| Element | Electron affinity (eV) |
|---|---|
| scandium | 0.18 |
| rhenium | 0.060 |
| tungsten | 0.82 |
| krypton | unbound |
| radon | unbound |
| mercury | unbound |
| tellurium | 1.97 |
| dysprosium | 0.015 |
| iridium | 1.56 |
| neon | unbound |